Formula  Space group  System  experimental value  Functional  Remark  Result
triclinic C8H4Cl12CuN6  P-1  -  -  r²SCAN+rVV10 shifted to the HSE06 gap  -  onset of direct absorption at 1 per μm 4.06 eV; calculated onset above band gap 0.22 eV; onset of direct absorption at 10 per μm 4.85 eV; direct absorption at 589 nm 0.00 per μm; efficiency of an ideal solar cell 0.5 μm thick by direct absorption 0.0 %
C10H18CuN6S2  P-1  -  -  r²SCAN+rVV10  -  mean Bader basin volume (Cu) 12.8 Å³; mean Bader basin volume (C) 8.3 Å³; mean Bader basin volume (N) 11.9 Å³; mean Bader basin volume (H) 6.4 Å³; mean Bader basin volume (S) 27.2 Å³
triclinic Bi8Fe5Cr3O24  P1  -  -  a switching path (energies and Berry phases in r²SCAN+U)  -  ideal switching field 2.9 MV/cm
tetragonal CaB2C2  I4/mcm  -  -  DFT (PBEsol)  -  mean lattice thermal conductivity at 300 K 32.07 W/(m K); lattice thermal conductivity across the c axis at 300 K 41.14 W/(m K); lattice thermal conductivity along the c axis at 300 K 13.93 W/(m K); mean lattice thermal conductivity at 300 K with a single isotope of each element 35.47 W/(m K)
AlGaN (Al content 11.7%)  P63mc  chemically disordered alloy  -  hybrid DFT (HSE06)  -  calculated band gap with spin-orbit coupling 3.46 eV; calculated gap bowing 0.19 eV
orthorhombic LaZn2  Imma  -  -  DFT (r2SCAN)  -  unscreened plasma energy of free electrons 3.73 eV; lowest plasmon 12.23 eV; plasmonic quality −ε1/ε2 at 633 nm 0.16; sunlight absorbed by an opaque piece 37 %; daylight through a 10 nm film 20 %; width of hyperbolic range 0.00 eV
monoclinic In15VSe16S8  Cm  -  -  r²SCAN+rVV10  the magnetic order is undecided  largest atomic moment 1.66 μB; magnetisation 0.02 T; lead of parallel spins over the best other order 0.0 meV per magnetic atom
trigonal Rb3CdNp2O9  P3m1  237Np Mössbauer spectroscopy  -  DFT (r2SCAN)  -  mean isomer shift against NpAl2 -68 mm/s
ordered Hf0.5Zr0.5O2  Pc  defect pair of an O monovacancy and a substitutional Ga impurity at the Hf site, alloy with ordered site occupancy  -  hybrid DFT (HSE06)  some electrons of Ga_Hf(-3) may be the host's own; the host may rearrange around Ga_Hf(-3)  binding energy (positive if they attract) (Fermi level at the conduction band's bottom) 0.81 eV
trigonal Cs2PdF6  P-3m1  under an applied pressure of 20 GPa  -  r²SCAN+D3(BJ)-ATM  -  calculated band gap 2.72 eV
NaLiCdBr4  Imma  -  -  r²SCAN+rVV10  -  hole mass (along a) 2.6 m_e; hole mass (along c) 3.0 m_e; hole mass (along b) 7.4 m_e
tetragonal GeS  P4/nmm  -  -  r²SCAN + spin-orbit coupling  The undoped crystal's own electrons and holes change the coefficient by 10 μV/K or more up to 10¹⁸ per cm³ at 900 K, and the second set's often at heavier doping and lower temperature too. Those values hang on the gap, and on giving electrons and holes the same relaxation time. r2SCAN usually makes a gap too narrow. HSE06 gives these bands a gap of 1.13 eV  undoped Seebeck coefficient (600 K) 208 μV/K; undoped Seebeck coefficient (900 K) 135 μV/K
monoclinic YNi3ZnAl  P2/m  -  -  DFT (r2SCAN)  -  states at the Fermi level 0.58 per eV per atom
trigonal Y6NiSi2S14  P3  -  -  DFT (r2SCAN)  without LO-TO splitting  top optical phonon 565 cm-1
non-crystalline antimony-selenium (50 at.% Sb and 50 at.% Se)  -  -  -  r²SCAN with HSE06's shift  a learned potential made the glass  refractive index at 1550 nm 3.884
rhombohedral Hf2CrFe3  R-3m  -  -  DFT (r2SCAN)  -  quadrupole coupling size (Cr) 2.64 MHz; highest NQR line (Cr) 1.32 MHz; field gradient Vzz (Fe) -2.86 ×10²¹ V/m²; field gradient's asymmetry (Fe) 0.14
Heusler Ni2TiGa  Fm-3m  -  -  DFT (r2SCAN)  -  plasma energy 4.0 eV; root mean square Fermi speed 0.30 ×10⁶ m/s; coupling weighted logarithmic mean phonon energy 11 meV; coupling weighted root mean square phonon energy 15 meV; lambda times mean square phonon energy 180 meV²; phonon energy below which half of lambda lies 12 meV
Fm-3m CoSi2(111) on Pm-3m YPt3(111)  -  -  -  r²SCAN+rVV10  -  work of separation 3.50 J/m²; shortest distance across 2.33 Å; contact potential 0.811 eV
gamma-Bi2WO6  -  W-on-Bi antisite defect, site at 0.02 0.58 0.49, multiplicity 4, Wyckoff letter a  -  r²SCAN with HSE06 band edges  further charges may be stable  zero phonon line (hole capture at charge +2) 2.68 eV; relaxation energy (hole capture at charge +2) 0.85 eV; mean phonon energy (hole capture at charge +2) 66 meV; classical barrier to nonradiative capture (hole capture at charge +2) 0.99 eV; emission peak if radiative (hole capture at charge +2) 1.83 eV; emission width at 300 K (hole capture at charge +2) 0.60 eV
monoclinic Zr4N3  C2/m  -  -  DFT (r2SCAN)  -  volume 13.9 Å³/atom
triclinic C14H26CoO20S2  P-1  -  -  hybrid DFT (HSE06)  -  sizes of the largest moments within atomic spheres (Co) 2.67 μB
orthorhombic FeHfF6  Immm  -  -  r²SCAN+U  -  net moment 0.00 μB/atom
orthorhombic CoNi5Ga2  Pbam  -  -  DFT (r2SCAN)  -  energy of formation -0.23 eV/atom
chalcopyrite GaAs0.5P0.5  -  -  GaAs0.5P0.5 (alloy, F-43m): band gap = 2.0 eV (300 K)  GW (G₀W₀@r²SCAN)  -  calculated band gap 2.13 eV